Simulation summary

| Compound | Symmetry | System | Functional | Remark | Result | observed |
|---|---|---|---|---|---|---|
| SbO₂F | C2/c | - | r2SCAN meta-GGA | - | constant-volume heat capacity at 50 K 9.2 J/(mol K); constant-volume heat capacity at 100 K 30.8 J/(mol K); constant-volume heat capacity at 200 K 60.8 J/(mol K); constant-volume heat capacity at 298 K 75.6 J/(mol K); constant-volume heat capacity at 600 K 92.0 J/(mol K); constant-volume heat capacity at 1000 K 96.8 J/(mol K) | - |
| Ir₂CoNi | C2/m | - | PBEsol+DMFT | - | Sommerfeld coefficient γ 33.404 mJ/(mol K²) | - |
| NiPd₆Au₅ | Immm | - | r2SCAN meta-GGA | - | convex hull distance ΔE_hull 34 meV per atom; cohesive energy of the solid 3.93 eV atom⁻¹; total DOS at the Fermi energy 0.50 per eV per atom; Sommerfeld parameter γ from the bare DOS at EF 14.3 mJ/(mol K²); ρ 14.8 g/cm3; formation energy per atom including spin-orbit coupling -0.071 eV atom⁻¹ | - |
| La₁₁Ir₄In₉ | Cmmm | - | r2SCAN meta-GGA | - | convex hull distance ΔE_hull 0.0 meV per atom; cohesive energy of the solid 4.64 eV atom⁻¹; total DOS at the Fermi energy 0.67 per eV per atom; Sommerfeld parameter γ from the bare DOS at EF 37.9 mJ/(mol K²); ρ 8.25 g/cm3; formation energy per atom including spin-orbit coupling -0.742 eV atom⁻¹ | - |
| Sc₅RhGa₄ | P4/mmm | - | PBEsol+DMFT | - | Sommerfeld coefficient γ 10.56 mJ/(mol K²) | - |
| HfTaSi | - | (001) film, ca. 7 Å thick, in the ordered crystal's own setting, outermost Hf sites occupied by Nb | PBEsol+DMFT | - | Sommerfeld coefficient γ 4.713 mJ/(mol K²) | - |
| Ru₂GeP | P2₁/m | - | r2SCAN, harmonic, at constant volume | - | r²SCAN-calculated harmonic lattice heat capacity Cv at 298 K 89.2 J/(mol K) | - |
| PtNi₆Au | P4/mmm | - | PBEsol+DMFT | - | Sommerfeld coefficient γ 101.12 mJ/(mol K²) | - |
| LaY₂Te₄ | Cmcm | - | r2SCAN+rVV10 | - | convex hull distance ΔE_hull 20 meV per atom; cohesive energy of the solid 5.00 eV atom⁻¹; total DOS at the Fermi energy 0.40 per eV per atom; Sommerfeld parameter γ from the bare DOS at EF 6.65 mJ/(mol K²); ρ 5.93 g/cm3; formation energy per atom including spin-orbit coupling -1.719 eV atom⁻¹ | - |
| AgC₆F₅ | Cmcm | - | r2SCAN+rVV10 | - | constant-volume heat capacity at 50 K 47 J/(mol K); constant-volume heat capacity at 100 K 86 J/(mol K); constant-volume heat capacity at 200 K 140 J/(mol K); constant-volume heat capacity at 298 K 176 J/(mol K); constant-volume heat capacity at 600 K 239 J/(mol K); constant-volume heat capacity at 1000 K 272 J/(mol K) | - |
| CrGa | P2₁3 | - | PBEsol+DMFT | not the ground state | Sommerfeld coefficient γ 15.354 mJ/(mol K²) | - |
| BeHf₆I₁₂ | R-3 | element: Be | a learned potential, harmonic, at constant volume, on a structure that the potential relaxed and DFT didn't | - | MLIP harmonic CV(298 K) 450 J/(mol K) | - |
| NiPtBi₆ | C2/m | - | r2SCAN+rVV10 | - | convex hull distance ΔE_hull 34 meV per atom; cohesive energy of the solid 3.36 eV atom⁻¹; total DOS at the Fermi energy 0.55 per eV per atom; Sommerfeld parameter γ from the bare DOS at EF 10.40 mJ/(mol K²); ρ 11.01 g/cm3; formation energy per atom including spin-orbit coupling -0.015 eV atom⁻¹ | - |
| La₄RuN | C2/m | - | r2SCAN+rVV10 | - | convex hull distance ΔE_hull 94 meV per atom; cohesive energy of the solid 5.34 eV atom⁻¹; total DOS at the Fermi energy 0.67 per eV per atom; Sommerfeld parameter γ from the bare DOS at EF 9.48 mJ/(mol K²); ρ 6.38 g/cm3 | - |
| Mo₄Ni₂C | Fd-3m | - | r2SCAN meta-GGA | - | 50 K vibrational entropy 9.8 J/(mol K); 100 K vibrational entropy 49.0 J/(mol K); 200 K vibrational entropy 126.0 J/(mol K); 298 K vibrational entropy 182.7 J/(mol K); 600 K vibrational entropy 295.4 J/(mol K); 1000 K vibrational entropy 382.2 J/(mol K) | - |
| SrCa₅Te₆ | C2/m | - | r2SCAN+rVV10 | - | 50 K vibrational entropy 71 J/(mol K); 100 K vibrational entropy 198 J/(mol K); 200 K vibrational entropy 377 J/(mol K); 298 K vibrational entropy 491 J/(mol K); 600 K vibrational entropy 697 J/(mol K); 1000 K vibrational entropy 848 J/(mol K) | - |
| CaAuBi₂ | I4/mmm | - | r2SCAN+rVV10 | - | convex hull distance ΔE_hull 100 meV per atom; cohesive energy of the solid 3.28 eV atom⁻¹; total DOS at the Fermi energy 0.47 per eV per atom; Sommerfeld parameter γ from the bare DOS at EF 4.44 mJ/(mol K²); ρ 10.35 g/cm3; formation energy per atom including spin-orbit coupling -0.491 eV atom⁻¹ | - |
| Sc8C3NS3 | R-3m | - | r2SCAN meta-GGA | - | convex hull distance ΔE_hull 16 meV per atom; cohesive energy of the solid 6.11 eV atom⁻¹; total DOS at the Fermi energy 0.22 per eV per atom; Sommerfeld parameter γ from the bare DOS at EF 8.0 mJ/(mol K²); ρ 3.59 g/cm3 | - |
| Gd₃GaO₆ | Cmc2₁ | - | r2SCAN meta-GGA | - | mean atomic volume Vat (T = 300 K) 14.00 Å³ per atom; crystal density (300 K) 7.56 g/cm3; static-lattice bulk modulus 144 GPa; bulk modulus at 0 K 141 GPa; bulk modulus at 300 K 138 GPa; Cp at 300 K 204 J/(mol K) | volume = 13.90 Å³/atom (293 K, diffraction) |
| melilite-type Nd₂Be₂SiO₇ | - | - | r2SCAN meta-GGA | - | constant-volume heat capacity at 50 K 23 J/(mol K); constant-volume heat capacity at 100 K 68 J/(mol K); constant-volume heat capacity at 200 K 148 J/(mol K); constant-volume heat capacity at 298 K 199 J/(mol K); constant-volume heat capacity at 600 K 264 J/(mol K); constant-volume heat capacity at 1000 K 286 J/(mol K) | - |
| mixed-valence perovskite CsAuCl₃ | - | - | r2SCAN+rVV10 | - | 50 K vibrational entropy 50.5 J/(mol K); 100 K vibrational entropy 105.5 J/(mol K); 200 K vibrational entropy 178.0 J/(mol K); 298 K vibrational entropy 225.0 J/(mol K); 600 K vibrational entropy 310.0 J/(mol K); 1000 K vibrational entropy 373.0 J/(mol K) | - |
| Mo2Rh6Pt | Fmmm | - | r2SCAN meta-GGA | - | convex hull distance ΔE_hull 72 meV per atom; cohesive energy of the solid 5.69 eV atom⁻¹; total DOS at the Fermi energy 0.95 per eV per atom; Sommerfeld parameter γ from the bare DOS at EF 20.16 mJ/(mol K²); ρ 13.01 g/cm3; formation energy per atom including spin-orbit coupling -0.183 eV atom⁻¹ | - |
| V₂Co₂Ni₅ | P-1 | - | r2SCAN meta-GGA | - | convex hull distance ΔE_hull 102 meV per atom; cohesive energy of the solid 4.75 eV atom⁻¹; total DOS at the Fermi energy 0.95 per eV per atom; Sommerfeld parameter γ from the bare DOS at EF 20.25 mJ/(mol K²); ρ 8.62 g/cm3 | - |
| PtNi₂In₄ | R-3m | uniaxial strain ∥ [0001]: -1.5% | PBEsol+DMFT | - | Sommerfeld coefficient γ 10.885 mJ/(mol K²) | - |
| Hf₃Ti₂Pt₃ | P6₃/mcm | - | r2SCAN meta-GGA | - | convex hull distance ΔE_hull 0.0 meV per atom; cohesive energy of the solid 6.68 eV atom⁻¹; total DOS at the Fermi energy 0.66 per eV per atom; Sommerfeld parameter γ from the bare DOS at EF 12.40 mJ/(mol K²); ρ 14.04 g/cm3; formation energy per atom including spin-orbit coupling -1.008 eV atom⁻¹ | - |
| CaV₂O₄ | P2₁/c | - | r2SCAN+U | - | constant-volume heat capacity at 50 K 7.7 J/(mol K); constant-volume heat capacity at 100 K 39.9 J/(mol K); constant-volume heat capacity at 200 K 101.5 J/(mol K); constant-volume heat capacity at 298 K 133.0 J/(mol K); constant-volume heat capacity at 600 K 162.4 J/(mol K); constant-volume heat capacity at 1000 K 170.1 J/(mol K) | - |
| Hf₆MnAsP | P-6 | - | PBEsol+DMFT | - | Sommerfeld coefficient γ 32.679 mJ/(mol K²) | - |
| La₂CaNi₂ | Cmmm | - | PBEsol+DMFT | - | Sommerfeld coefficient γ 12.115 mJ/(mol K²) | - |
| Ag₈ZnAl₄ | C2/m | - | r2SCAN meta-GGA | - | convex hull distance ΔE_hull 29 meV per atom; cohesive energy of the solid 3.01 eV atom⁻¹; total DOS at the Fermi energy 0.26 per eV per atom; Sommerfeld parameter γ from the bare DOS at EF 7.9 mJ/(mol K²); ρ 8.13 g/cm3 | - |
| amorphous Fe77B14Ni9 | - | - | r2SCAN meta-GGA | a learned potential made the glass; some cells are partly ordered | vibrational entropy at 300 K 3.15 k_B per atom; zero-point vibrational energy (ZPVE) 45.3 meV per atom | - |
| Mg₂Ni₃In₂ | R3m | - | r2SCAN meta-GGA | - | convex hull distance ΔE_hull 4 meV per atom; cohesive energy of the solid 3.37 eV atom⁻¹; total DOS at the Fermi energy 0.33 per eV per atom; Sommerfeld parameter γ from the bare DOS at EF 5.46 mJ/(mol K²); ρ 6.72 g/cm3 | - |
| Ga | R-3m | - | PET-MAD, harmonic, on a structure that the potential relaxed and DFT didn't | - | edge ratio ν_high/ν_low of the lowest-lying vibrational band gap predicted by an ML potential (1 for a gapless spectrum) 1; zero-point energy from a machine-learned potential 22.2 meV per atom; MLIP vibrational entropy S_vib at 298 K 42.5 J/(mol K) | Ga (orthorhombic, Cmce): standard entropy = 41.1 J/(mol K) (298 K) |